GdSn2 (Cmcm, Z = 4, polycrystal, powder X-ray diffraction) by measurement -> unit cell volume 314.4 Å³, or 26.20 Å³ per atom